When ordered In0.75Al0.25P0.625As0.375 in Cm is calculated with DFT (r2SCAN) (remark: without LO-TO splitting), the highest zone-center phonon frequency is 405 cm⁻¹.
When Mg4PtPdGe2 in P-6m2 is calculated with PET-OMat-S (machine-learned potential) (remark: without LO-TO splitting), the highest zone-center phonon frequency is 308 cm⁻¹.
We ran DFT (PBEsol) on InAl6Sb7 in R3m (remark: without LO-TO splitting) and found that its highest zone-center phonon frequency is 325 cm⁻¹.
We ran N12 on zirconium orthogermanate in Cmmm (remark: without LO-TO splitting) and found that its highest zone-center phonon frequency is 788 cm⁻¹. Measurements on ZrGeO4 (I41/a) find a highest zone-centre phonon of 802 cm⁻¹ (powder, Raman spectroscopy).